Calculated properties

compound & symmetry & case & theory & computed bandgap [eV] & measured \\
\hline
YNiGe & P4/nmm & - & LDA & 0.00 & - \\
BiIn₂As & P4̄m2, #115 & - & HSE06 & 0.00 & - \\
CuRu₂ & I4/mmm, #139 & lattice fixed to that of Ru₂Pt & PBEsol+DMFT & 0.00 & - \\
TiSbSe3 & Pnma & - & HSE06 & 0.92 & - \\
NaTaB₂O₆ & R3̄, #148 & - & HSE06 & 5.71 & - \\
spinel tin nitride & Fd3̄m, #227 & structure from r2SCAN relaxation & HSE06 & 1.63 & band gap = 1.55 eV (γ, spinel) \\
IrNbBa₂O₆ & Fm3̄m, #225 & - & BLYP & 1.01 & - \\
Bi₂SnK₂ & C2/m, #12 & - & r2SCAN+rVV10 & 0.00 & - \\
K3Sr2RuO6 & C2/m & - & r2SCAN & 1.72 & - \\
Be₂ZnBaO₄ & P6̄2c, #190 & - & G0W0 with spin-orbit coupling & 5.17 & - \\
BiNa₆RbO₆ & R3̄m, #166 & - & HSE06 & 2.67 & - \\
B20 chromium monogermanide & - & tetrahedral magnetic structure & HSE06 & 0.00 & - \\
gallium(III) selenide & Pnma, #62 & lattice fixed to that of Sb₂Se₃ & HSE06 & 1.35 & unstrained Ga2Se3 (phase not stated): band gap = 2.0 eV \\
NiCeH₄ & P2₁/m, #11 & - & r2SCAN & 0.00 & - \\
C7H12ClCuN5O6 & P-1 & - & HSE06 & 3.24 & - \\
TaIn₃Se₄ & I4̄3m, #217 & - & B3LYP & 3.03 & - \\
CuCd₂Ti₆ & Fmmm, #69 & [010] axis strained uniaxially by +0.75% & r2SCAN & 0.00 & - \\
AuAgZr₁₀ & C2/m, #12 & - & HSE06 & 0.00 & - \\
Sc2ZrSe4 & C2/m & - & HSE06 & 0.00 & - \\
Al₂MgCa₂Si₃O₁₂ & P1̄, #2 & - & HSE06 & 6.91 & - \\
ordered PtSn₀.₅Si₀.₅Se & P2₁, #4 & - & HSE06 & 0.81 & - \\
Sr₂GeSe₄ & P2₁/m, #11 & - & HSE06 & 2.25 & Sr2GeSe4 (Ama2): band gap = 2.0 eV (optical) \\
C11H17NO5 & P21 & - & HSE06 & 5.12 & - \\
Al₃ZnSc₂ & R3̄m, #166 & +0.75% (0001) biaxial strain & AM05 & 0.00 & - \\
PdI₂Br & Pmmn, #59 & - & r2SCAN+rVV10 & 0.00 & - \\
tungsten trioxide & P4/nmm, #129 & - & HSE06 & 1.72 & WO3 (monoclinic, P21/c): band gap = 2.8 eV \\
Sb2S5 & Ama2 & - & HSE06 & 1.81 & - \\
ordered AlAs₀.₅P₀.₅ & P4̄m2, #115 & - & an optimally tuned hybrid with spin-orbit coupling & 2.17 & - \\
ordered LaCo₂Mg₀.₅Zn₀.₅ & Amm2, #38 & lattice fixed to that of Sc₂Co₄MgZn & HSE06 & 0.00 & - \\
PdTiBaAs₂ & I4̄m2, #119 & - & HSE06 & 0.38 & - \\
Hf₃Se₂ & I4/mmm, #139 & - & HSE06 & 0.00 & - \\
CuEu₂Ge₄O₁₂ & P1̄, #2 & - & r2SCAN & 0.29 & - \\